RhO2 (P42/mnm): theory against experiment

Lattice constant c. Calculations give 3.079 Å with PBEsol, 3.11 Å with PBE and 3.092 Å with r2SCAN. Measurements give 3.088 Å (rutile) and 3.089 Å (powder X-ray diffraction).

Density. Calculations give 7.026 g/cm³ with PBE, 7.18 g/cm³ with r2SCAN and 7.298 g/cm³ with PBEsol. Experiment gives 7.2 g/cm³ (tetragonal, 298 K) and 7.19 g/cm³.

Lattice constant a. Calculations give 4.488 Å with r2SCAN, 4.528 Å with PBE and 4.465 Å with PBEsol. Measurements give 4.487 Å (powder X-ray diffraction), 4.486 Å (rutile) and 4.489 Å (rutile).

Entropy at 300 K. Calculations give 46.29 J/(K mol RhO2) with PBEsol. Measurements give 45.12 J/(mol K) (standard entropy, 298.15 K, second-law value from solid-state emf at 850-1050 K).

Formation energy. Calculations give -0.759 eV/atom with PBE, -0.924 eV/atom with BLYP, -0.895 eV/atom with PBEsol, -0.702 eV/atom with RPBE, -0.936 eV/atom with MACE-MPA-0 (machine-learned potential), -1.171 eV/atom with LDA, -1.05 eV/atom with vdW-DF-C09, -0.956 eV/atom with r2SCAN, -1.085 eV/atom with optB88-vdW and -0.759 eV/atom with SevenNet-l3i5 (machine-learned potential). Measurements give -244.9 kJ/mol, or -0.8462 eV/atom (formation enthalpy, powder, 298.15 K, solid-state EMF cell) and -245 kJ/mol, or -0.846 eV per atom (formation enthalpy, extrapolated from measurements at 850 to 1,050 K, at 298 K, from a solid-state electrochemical cell's emf).